Compound; Space group; System; experiment; Functional; Remark; Result
monoclinic SrBrI; C2/m; -; SrBrI (Pnma): optical gap = 5.7 eV (78 K); HSE; -; calculated minimum vertical band gap 5.079 eV
orthorhombic Ti₆CrCo₅ (0 1 0); Cmmm; -; -; r²SCAN; -; E_surf 2.31 J/m²
zinc telluride (100)/hexagonal cadmium sulfide (10-10) junction; -; -; -; r²SCAN+rVV10 with HSE06 band edges; -; "valence band offset ΔEv (positive if lower in the substrate) 1.17 eV; conduction band offset ΔEc (positive if lower in the substrate) 1.01 eV"
trigonal Li₄Ho₃ScTe₈ (11-20); P3m1; -; -; r²SCAN+rVV10; 4f levels left out; "surface EA (semi-local DFT) 3.12 eV; surface ionization potential (semilocal DFT) 4.49 eV"
Cd0.5Mg0.5Se0.375Te0.625/MgS0.4375Te0.5625 on CdSe0.6875Te0.3125(001); -; -; -; HSE06 + spin-orbit coupling; -; "conduction band offset ΔEc (positive if lower in the first layer) 0.584 eV; valence band offset ΔEv (positive if lower in the second layer) 0.337 eV; calculated Eg(first layer) 1.917 eV; calculated Eg(second layer) 2.838 eV"
rhombohedral Sc₈PTe₄Se₃; R-3m; -; -; r²SCAN; -; total DOS at the Fermi energy calculated with SOC 0.51 per eV per atom
monoclinic Ni(VO)₂(PO₄)₂; P2₁/c; 600 K; -; r²SCAN+U; -; "cubic-to-harmonic force ratio in percent at classical thermal displacements 19; % of heat-carrying phonon scattering from 4ph processes 16; Wigner coherence term as a percentage of total κL 23"
tetragonal BaSr₄Au₂O₈; I4/mmm; substitutional vanadium impurity at the Sr site; -; r²SCAN with HSE06 band edges; -; "ε(3+/+) − Ev 0.56 eV; Ec − ε(3+/+) 2.46 eV; ε(+/0) − Ev 1.79 eV; Ec − ε(+/0) 1.23 eV"